Ni3Pt2Cu3 (space group Pmmm) | DFT-r2SCAN | states at Fermi level with spin-orbit coupling 0.78 per eV per atom | cohesive energy with spin-orbit coupling 4.53 eV/atom
CuAu-ordered Ga2AsP (space group P-4m2), neutral Ga vacancy, Ga-rich | DFT-r2SCAN | defect formation energy 4.2 eV
ScTiP2 (space group R-3m) | DFT-r2SCAN | volume 17 Å³/atom
ordered Hf0.5Zr0.5STe, point defect v_{S}[0] in a sheet, 36-atom simulation cell, with respect to the elemental phases | PET-OMat-S (machine-learned potential) | defect formation energy 2.5 eV
cubic perovskite strontium ferrate(IV) (space group Pm-3m, cubic) | DFT-PBEsol | lowest optical phonon at the zone centre (negative if imaginary) 165.3 cm⁻¹
Fe3CoNi6 (space group P21/m) | PET-OMat-S (machine-learned potential) | bulk modulus 169 GPa
B20 iron monogermanide | PBE+D3 | volume 12 Å³/atom; vs lab value: volume = 12.89 Å³/atom (diffraction)
SrCaCrNbO6 (space group Pc, monoclinic) | r2SCAN+U (remark: without LO-TO splitting) | top optical phonon 814 cm-1
MoPd2Au (space group R-3m, rhombohedral) | DFT-r2SCAN | states at the Fermi level per eV per atom of its element (Mo 4d) 1.77 | states at the Fermi level per eV per atom of its element (Pd 4d) 0.82 | states at the Fermi level per eV per atom of its element (Au 5d) 0.14
NiAl4 (space group I4/mmm, tetragonal) | DFT-r2SCAN | density of states within about 0.2 eV of the Fermi level 0.318 states/eV per atom
Hg3BeTe4 (space group I-42m, tetragonal) | r2SCAN+rVV10 | mean Bader charge (Hg) 0.17 e | mean Bader charge (Be) 1.54 e | mean Bader charge (Te) -0.52 e
Hf3Ni4Bi4 (space group I-42m, tetragonal), point defect v_{Hf}, Wyckoff 4d, x = 0, y = 0.5, z = 0.25, most favourable chemical potentials for this defect | r2SCAN with HSE06 band edges (remark: further charges may be stable) | formation energy with Fermi level at valence band top (charge -1) 2.99 eV | formation energy with Fermi level at valence band top (charge -2) 3.34 eV | formation energy with Fermi level at valence band top (charge -3) 3.64 eV | formation energy with Fermi level at valence band top (charge -4) 4.12 eV
HgAu2In4Te8 (space group P-42m, tetragonal) | DFT-r2SCAN | energy of formation -0.4 eV/atom
PtPdNi6 (space group P4/mmm, tetragonal), point defect Co_{Pd}, 1 out of 4 | DFT-PBEsol | density of states within about 0.4 eV of the Fermi level 1.466 states/eV per atom | spin polarisation near the Fermi level -56.46 % | net spin moment of the cell 20.09 μB | largest spin moment on one atom 1.879 μB
La3OsO7 (space group Cmcm, orthorhombic) | DFT-r2SCAN | Neel temperature 46 K | mean field temperature 238 K | Curie Weiss temperature -218 K; vs lab value: Néel temperature = 45 K (by magnetisation, on a polycrystal)
brookite titanium(IV) oxide (space group Pbca, orthorhombic), holes | HSE06 + SOC | highest power factor over relaxation time (300 K) 15 ×10¹⁰ W/(m K² s) | highest power factor over relaxation time (600 K) 34 ×10¹⁰ W/(m K² s) | highest power factor over relaxation time (900 K) 45 ×10¹⁰ W/(m K² s)
Ba2Pd6GaAs (space group R-3m, rhombohedral) | DFT-PBEsol | energy of formation -0.6 eV/atom
beta-cobalt metal | DFT-r2SCAN | elastic constant C12 176.4 GPa | elastic constant C44 169.6 GPa | largest spin moment on one atom 1.879 μB | Poisson's ratio (Hill average) 0.282 | longitudinal speed of sound in a polycrystal 6.311 km/s | transverse speed of sound in a polycrystal 3.478 km/s; vs lab value: C12 = 160 GPa (298 K), C44 = 92 GPa (298 K), Poisson's ratio = 0.337 (β (fcc), 298 K); Co (P63/mmc): longitudinal speed of sound = 5.73 km/s (polycrystal); Co (cubic close-packed (fcc), nanocrystalline, Fm-3m): ordered moment = 1.8 μB (film, 21.6 nm, for Co, 300 K, SQUID magnetometry); Co (fcc + hcp): transverse speed of sound = 2.98 km/s (polycrystal, cast, mixed 33% fcc and 67% hcp)
Hg2SnSe4 (space group I-4, tetragonal) | HSE06 + SOC | undoped conductivity over relaxation time (600 K) 0.00041 ×10¹⁸ per Ω m s | undoped conductivity over relaxation time (900 K) 0.016 ×10¹⁸ per Ω m s
rock-salt barium monosulfide (space group Fm-3m, cubic) | r2SCAN+rVV10 | energy of formation -2.4 eV/atom; vs lab value: formation enthalpy = -443.5 kJ/mol (NaCl type, 298 K)
ZrRu3Ga2 (space group P-3m1) | DFT-r2SCAN | unscreened plasma energy of free electrons 4.26 eV | least unscreened plasma energy over polarisations 3.75 eV | lowest plasmon 20.85 eV | sunlight absorbed by an opaque piece 49 % | daylight through a 10 nm film 25 % | width of hyperbolic range 0.00 eV
fergusonite lutetium orthotantalate (space group C2/c, monoclinic), point defect F_{O}, frac. coords [0.16, 0.29, 0.66], Wyckoff symbol 8f | r2SCAN with HSE06 band edges | unpaired electrons (charge +1) 0.00 | unpaired electrons (charge 0) 1 | unpaired electrons (charge -1) 0.00
C30H18N6O4S12 (space group P-1, triclinic) | r2SCAN+rVV10 | nearest neighbours (H–N) 1.03 Å | nearest neighbours (C–H) 1.08 Å | nearest neighbours (C–N) 1.16 Å | nearest neighbours (C–O) 1.24 Å | nearest neighbours (C–C) 1.35 Å | nearest neighbours (C–S) 1.71 Å
Sr3Sn2O7 (space group I4/mmm, tetragonal) | DFT-r2SCAN | electron Frohlich coupling 2.26 | electron polaron binding 119 meV | electron polaron mass 0.54 m_e | hole Frohlich coupling 4.97 | hole polaron binding 273 meV | mean longitudinal polar phonon 51 meV
CaO (calcia), under uniaxial strain of -1.5% in the [110] direction | rigid-ion Morse (force field) | lowest optical phonon at the zone centre (negative if imaginary) 385.4 cm⁻¹
NbO2 (niobium(IV) oxide) (space group P2_1/c, monoclinic), for T = 300 K | DFT-r2SCAN | lattice thermal conductivity 9.0 W/(m K) | isotopically pure lattice thermal conductivity 9.0 W/(m K) | lattice thermal conductivity in 100 nm grains 6.3 W/(m K) | lattice thermal diffusivity 3.3 mm²/s | isochoric heat capacity 2.70 MJ/(m³ K) | heat capacity weighted anharmonic linewidth percent of frequency 1.9; vs lab value: NbO2 (I41/a): thermal conductivity = 2.9 W/(m K) (film, 52 nm, along c, 295 K, time-domain thermoreflectance)
Cr3Mn3Ni16Si7 (space group R3m, rhombohedral) | DFT-r2SCAN | resistivity times mean free path along worst axis 32.0 ×10⁻¹⁶ Ω m² | spin polarisation of current -6 %
BaAg2SiTe3Se (space group P1, triclinic) | HSE06 + SOC | undoped conductivity over relaxation time (300 K) 2.1e-05 ×10¹⁸ per Ω m s | undoped conductivity over relaxation time (600 K) 0.012 ×10¹⁸ per Ω m s | undoped conductivity over relaxation time (900 K) 0.12 ×10¹⁸ per Ω m s
K2SrNpF8 (space group Pmmm, orthorhombic) | r2SCAN+U | energy above hull 32 meV/atom | density 4.58 g/cm³
K4CaPu3O12 (space group Im-3m, cubic) | r2SCAN+U | electrons per atom (filled shells, K 3p) 6.0 | band centre from the valence band top (filled shells, K 3p) -12.52 eV | electrons per atom (filled shells, Pu 6d) 1.6 | band centre from the valence band top (filled shells, Pu 6d) -3.74 eV | electrons per atom (filled shells, Pu 5f) 4.7 | band centre from the valence band top (filled shells, Pu 5f) -2.22 eV
weberite-type La3TaO7 | DFT-HSE06 | electronic permittivity 4.18 | lowest optical vibration at Γ -52 cm⁻¹ | highest vibration at Γ, with the longitudinal shift 861 cm⁻¹
K2Zr(NH2)6 (space group R-3c, rhombohedral) | DFT-r2SCAN | electrons per atom (filled shells, K 3p) 6.0 | band centre from the valence band top (filled shells, K 3p) -13.11 eV | electrons per atom (filled shells, Zr 4d) 2.0 | band centre from the valence band top (filled shells, Zr 4d) -2.93 eV | electrons per atom (filled shells, N 2p) 4.4 | band centre from the valence band top (filled shells, N 2p) -3.06 eV